DFT results

half-Heusler LuPtSb by DFT-PBEsol => isotropically averaged linear thermal expansion coefficient (TEC) at room temperature 9.205 10⁻⁶/K, Grüneisen constant γ at room temperature 1.785, CP(T = 300 K) 73.68 J/(mol K), S at 298.15 K 120.66 J/(mol K)
AlB2-type ScB2 [P6/mmm] by PET-OMAD-S (machine-learned potential) => isotropically averaged linear thermal expansion coefficient (TEC) at room temperature 5.470 10⁻⁶/K, Grüneisen constant γ at room temperature 1.042, CP(T = 300 K) 49.41 J/(mol K), S at 298.15 K 34.62 J/(mol K); vs observed: linear thermal expansion coefficient 7.1 10⁻⁶/K (293 to 873 K, average over directions)
fcc Hf by DFT-PBEsol => isotropically averaged linear thermal expansion coefficient (TEC) at room temperature 7.609 10⁻⁶/K, Grüneisen constant γ at room temperature 1.258, CP(T = 300 K) 25.77 J/(mol K), S at 298.15 K 48.41 J/(mol K); vs observed: Hf (P63/mmc): linear thermal expansion coefficient 6.1 10⁻⁶/K (293 to 673 K, mean over range), Grüneisen parameter 0.98, standard entropy 44 J/(mol K) (298 K); Hf (hcp, P63/mmc): heat capacity 25.7 J/(mol K) (298 K, commercially pure, 0.2-3% Zr)
Cu3Au-type Ag3Au by DFT-PBEsol => isotropically averaged linear thermal expansion coefficient (TEC) at room temperature 15.71 10⁻⁶/K, Grüneisen constant γ at room temperature 2.563, CP(T = 300 K) 101.48 J/(mol K), S at 298.15 K 169.72 J/(mol K)
ordered ScSb0.25P0.75 [Pm-3m] by PET-OMAD-S (machine-learned potential) => isotropically averaged linear thermal expansion coefficient (TEC) at room temperature 10.10 10⁻⁶/K, Grüneisen constant γ at room temperature 1.467, CP(T = 300 K) 46.06 J/(mol K), S at 298.15 K 55.26 J/(mol K)
thiogallate-type CdAl2Se4 by PET-OMAD-S (machine-learned potential) => isotropically averaged linear thermal expansion coefficient (TEC) at room temperature 8.148 10⁻⁶/K, Grüneisen constant γ at room temperature 0.578, CP(T = 300 K) 161.35 J/(mol K), S at 298.15 K 245.14 J/(mol K)
V [Im-3m] by DFT-PBE => isotropically averaged linear thermal expansion coefficient (TEC) at room temperature 8.692 10⁻⁶/K, Grüneisen constant γ at room temperature 1.595, CP(T = 300 K) 24.79 J/(mol K), S at 298.15 K 30.78 J/(mol K); vs observed: linear thermal expansion coefficient 8.3 10⁻⁶/K (bcc, 296 to 373 K), Grüneisen parameter 1.29 (at normal volume (V/V0 = 1)), heat capacity 25.4 J/(mol K), standard entropy 7.05 cal/(mol K) (bcc, 298 K)
body-centered cubic Nb by DFT-PBEsol => isotropically averaged linear thermal expansion coefficient (TEC) at room temperature 6.968 10⁻⁶/K, Grüneisen constant γ at room temperature 1.639, CP(T = 300 K) 25.05 J/(mol K), S at 298.15 K 35.43 J/(mol K); vs observed: linear thermal expansion coefficient 7.3 10⁻⁶/K (standard conditions), Grüneisen parameter 1.7, heat capacity 24.9 J/(mol K) (bcc, 293 K), standard entropy 36.4 J/(mol K) (bcc, 298.15 K)
rock-salt LaS by DFT-PBEsol => isotropically averaged linear thermal expansion coefficient (TEC) at room temperature 9.677 10⁻⁶/K, Grüneisen constant γ at room temperature 1.638, CP(T = 300 K) 47.90 J/(mol K), S at 298.15 K 65.86 J/(mol K); vs observed: linear thermal expansion coefficient 11.6 10⁻⁶/K (cubic), heat capacity 11.498 cal/(mol K) (298 K), standard entropy 73.2 J/(mol K) (298.15 K, evaluated compilation)
B1 BaO, 3 GPa by DFT (LDA) => isotropically averaged linear thermal expansion coefficient (TEC) at room temperature 8.892 10⁻⁶/K, Grüneisen constant γ at room temperature 1.361, CP(T = 300 K) 47.02 J/(mol K), S at 298.15 K 68.30 J/(mol K); vs observed: BaO (Fm-3m) at ambient pressure: standard entropy 70.2 J/(mol K) (298 K); BaO (cubic, Fm-3m) at ambient pressure: linear thermal expansion coefficient 17.8 10⁻⁶/K; BaO (rock salt, Fm-3m) at ambient pressure: Grüneisen parameter 1.555 (280 K), heat capacity 47.28 J/(mol K) (298 K)
zinc-blende AlAs [F-43m] by PET-OMAD-S (machine-learned potential) => isotropically averaged linear thermal expansion coefficient (TEC) at room temperature 3.954 10⁻⁶/K, Grüneisen constant γ at room temperature 0.498, CP(T = 300 K) 44.38 J/(mol K), S at 298.15 K 56.18 J/(mol K); vs observed: linear thermal expansion coefficient 5.2 10⁻⁶/K (sphalerite, 300 to 1100 K, mean, from lattice parameter data), Grüneisen parameter 0.66 (high-temperature value, thermal expansion), heat capacity 45.8 J/(mol K) (300 K), standard entropy 60.2 J/(mol K) (cubic, 298 K)
fluorite-type BaCl2 by PET-OMAD-S (machine-learned potential) => isotropically averaged linear thermal expansion coefficient (TEC) at room temperature 30.58 10⁻⁶/K, Grüneisen constant γ at room temperature 2.318, CP(T = 300 K) 77.34 J/(mol K), S at 298.15 K 127.77 J/(mol K); vs observed: BaCl2 (Pnma): heat capacity 75.09 J/(mol K) (297.11 K), standard entropy 123.68 J/(mol K)
ordered Sc0.25In0.75N [Pm-3m] by PET-OMAD-S (machine-learned potential) => isotropically averaged linear thermal expansion coefficient (TEC) at room temperature 10.47 10⁻⁶/K, Grüneisen constant γ at room temperature 2.032, CP(T = 300 K) 42.38 J/(mol K), S at 298.15 K 44.86 J/(mol K)
ordered Sn0.75Ge0.25O2 [Immm] by DFT-PBEsol => isotropically averaged linear thermal expansion coefficient (TEC) at room temperature 4.472 10⁻⁶/K, Grüneisen constant γ at room temperature 0.955, CP(T = 300 K) 55.95 J/(mol K), S at 298.15 K 52.98 J/(mol K)
ordered Ba0.75Sr0.25Te [Pm-3m] by DFT-PBEsol => isotropically averaged linear thermal expansion coefficient (TEC) at room temperature 15.03 10⁻⁶/K, Grüneisen constant γ at room temperature 1.470, CP(T = 300 K) 50.14 J/(mol K), S at 298.15 K 98.66 J/(mol K)
KI [Fm-3m] by DFT-PBEsol => isotropically averaged linear thermal expansion coefficient (TEC) at room temperature 41.02 10⁻⁶/K, Grüneisen constant γ at room temperature 1.584, CP(T = 300 K) 52.16 J/(mol K), S at 298.15 K 106.76 J/(mol K); vs observed: linear thermal expansion coefficient 40.3 10⁻⁶/K (cubic), Grüneisen parameter 1.45 (NaCl structure, 298 K, thermal expansion data), heat capacity 52.93 J/(mol K) (298 K), standard entropy 106.32 J/(mol K) (298.15 K)
NaCl-type LiBr by PET-OMAD-S (machine-learned potential) => isotropically averaged linear thermal expansion coefficient (TEC) at room temperature 38.66 10⁻⁶/K, Grüneisen constant γ at room temperature 1.747, CP(T = 300 K) 49.98 J/(mol K), S at 298.15 K 72.44 J/(mol K); vs observed: linear thermal expansion coefficient 48.9 10⁻⁶/K (NaCl structure, 300 K, dilatometer), Grüneisen parameter 1.7 (298.15 K, thermodynamic), heat capacity 48.91 J/(mol K) (298 K), standard entropy 74.3 J/(mol K) (298 K)
alpha-Li2O by DFT-PBEsol => isotropically averaged linear thermal expansion coefficient (TEC) at room temperature 18.94 10⁻⁶/K, Grüneisen constant γ at room temperature 1.338, CP(T = 300 K) 53.37 J/(mol K), S at 298.15 K 36.06 J/(mol K); vs observed: linear thermal expansion coefficient 33.6 10⁻⁶/K (300 to 1280 K, mean linear coefficient), heat capacity 54.1 J/(mol K) (298 K), standard entropy 37.6 J/(mol K) (cubic, 298.15 K)
B1 NaF by PET-OMAD-S (machine-learned potential) => isotropically averaged linear thermal expansion coefficient (TEC) at room temperature 34.96 10⁻⁶/K, Grüneisen constant γ at room temperature 1.620, CP(T = 300 K) 47.70 J/(mol K), S at 298.15 K 52.26 J/(mol K); vs observed: linear thermal expansion coefficient 36 10⁻⁶/K (293 K), Grüneisen parameter 1.499 (rock salt, 295 K, from expansion, bulk modulus, heat capacity), heat capacity 46.85 J/(mol K) (298 K), standard entropy 51.2 J/(mol K) (cubic, 298 K)
Hf3AlB8 [P6/mmm] by DFT-PBEsol => isotropically averaged linear thermal expansion coefficient (TEC) at room temperature 5.833 10⁻⁶/K, Grüneisen constant γ at room temperature 1.526, CP(T = 300 K) 195.0 J/(mol K), S at 298.15 K 165.1 J/(mol K)
fluorite CaF2 by PET-OMAD-S (machine-learned potential) => isotropically averaged linear thermal expansion coefficient (TEC) at room temperature 19.06 10⁻⁶/K, Grüneisen constant γ at room temperature 1.740, CP(T = 300 K) 67.77 J/(mol K), S at 298.15 K 69.06 J/(mol K); vs observed: linear thermal expansion coefficient 18.9 10⁻⁶/K (300 K), Grüneisen parameter 1.68 (CaF2 structure, thermodynamic), heat capacity 66.9 J/(mol K) (fluorite, single crystal, 296.5 K), standard entropy 68.83 J/(mol K) (298 K)
rock-salt KBr [Fm-3m] by DFT-PBEsol => isotropically averaged linear thermal expansion coefficient (TEC) at room temperature 40.05 10⁻⁶/K, Grüneisen constant γ at room temperature 1.613, CP(T = 300 K) 51.90 J/(mol K), S at 298.15 K 96.36 J/(mol K); vs observed: linear thermal expansion coefficient 38.5 10⁻⁶/K (cubic, 300 K), Grüneisen parameter 1.45 (298 K, thermodynamic Grüneisen parameter), heat capacity 12.82 cal/(mol K) (298 K), standard entropy 95.9 J/(mol K) (cubic, 298 K)
CsCl-type MgRh by DFT (LDA) => isotropically averaged linear thermal expansion coefficient (TEC) at room temperature 11.27 10⁻⁶/K, Grüneisen constant γ at room temperature 1.776, CP(T = 300 K) 46.86 J/(mol K), S at 298.15 K 58.46 J/(mol K)
CoRuAl2 [P4/mmm] by PET-OMAD-S (machine-learned potential) => isotropically averaged linear thermal expansion coefficient (TEC) at room temperature 8.821 10⁻⁶/K, Grüneisen constant γ at room temperature 1.721, CP(T = 300 K) 88.52 J/(mol K), S at 298.15 K 92.12 J/(mol K)
AlB2-type MgB2 by DFT-PBEsol => isotropically averaged linear thermal expansion coefficient (TEC) at room temperature 8.353 10⁻⁶/K, linear thermal expansivity normal to the c-axis at room temperature 5.683 10⁻⁶/K, linear thermal expansion coefficient parallel to the c axis at room temperature 13.70 10⁻⁶/K, Grüneisen constant γ at room temperature 1.299, CP(T = 300 K) 49.47 J/(mol K), S at 298.15 K 34.68 J/(mol K); vs observed: linear thermal expansion coefficient 8.3 10⁻⁶/K (298 K, approximate value), linear thermal expansion coefficient 5.4 10⁻⁶/K (in the basal plane, 250 K, neutron powder diffraction), linear thermal expansion coefficient 11.4 10⁻⁶/K (along c, 250 K, neutron powder diffraction), heat capacity 11.43 cal/(mol K) (293 K), standard entropy 8.6 cal/(mol K) (298 K)
Mg3CdO4 [Pm-3m] by PET-OMAD-S (machine-learned potential) => isotropically averaged linear thermal expansion coefficient (TEC) at room temperature 13.54 10⁻⁶/K, Grüneisen constant γ at room temperature 1.934, CP(T = 300 K) 168.00 J/(mol K), S at 298.15 K 158.32 J/(mol K)
rock-salt SrTe [Fm-3m] by DFT-PBEsol => isotropically averaged linear thermal expansion coefficient (TEC) at room temperature 15.21 10⁻⁶/K, Grüneisen constant γ at room temperature 1.451, CP(T = 300 K) 49.90 J/(mol K), S at 298.15 K 91.56 J/(mol K)
NaCl-type NaH, 3 GPa by DFT-PBE => isotropically averaged linear thermal expansion coefficient (TEC) at room temperature 22.85 10⁻⁶/K, Grüneisen constant γ at room temperature 1.107, CP(T = 300 K) 33.08 J/(mol K), S at 298.15 K 34.82 J/(mol K); vs observed: NaH (Fm-3m) at ambient pressure: linear thermal expansion coefficient 64 10⁻⁶/K (300 to 673 K), heat capacity 36.39 J/(mol K) (298 K); NaH (cubic, Fm-3m) at ambient pressure: standard entropy 40 J/(mol K) (298 K)
rock-salt SrSe by PET-OMAD-S (machine-learned potential) => isotropically averaged linear thermal expansion coefficient (TEC) at room temperature 18.04 10⁻⁶/K, Grüneisen constant γ at room temperature 1.671, CP(T = 300 K) 49.86 J/(mol K), S at 298.15 K 82.16 J/(mol K)
B2 CoAl, 6 GPa by PET-OMAD-S (machine-learned potential) => isotropically averaged linear thermal expansion coefficient (TEC) at room temperature 8.625 10⁻⁶/K, Grüneisen constant γ at room temperature 1.662, CP(T = 300 K) 42.70 J/(mol K), S at 298.15 K 39.74 J/(mol K); vs observed: CoAl (cubic, Pm-3m) at ambient pressure: standard entropy 54.4 J/(mol K) (298 K)
CsCl-type LuHg [Pm-3m] by PET-OMAD-S (machine-learned potential) => isotropically averaged linear thermal expansion coefficient (TEC) at room temperature 17.14 10⁻⁶/K, Grüneisen constant γ at room temperature 2.189, CP(T = 300 K) 51.04 J/(mol K), S at 298.15 K 107.58 J/(mol K)
diamond (C), 6 GPa by DFT-PBEsol => isotropically averaged linear thermal expansion coefficient (TEC) at room temperature 0.942 10⁻⁶/K, Grüneisen constant γ at room temperature 0.725, CP(T = 300 K) 6.165 J/(mol K), S at 298.15 K 2.343 J/(mol K); vs observed: C (Fd-3m) at ambient pressure: linear thermal expansion coefficient 1 10⁻⁶/K (293 K, selected literature value); C (diamond, Fd-3m) at ambient pressure: Grüneisen parameter 1.1 (298 K, from expansion), heat capacity 6.07 J/(mol K) (298 K), standard entropy 2.377 J/(mol K) (298 K)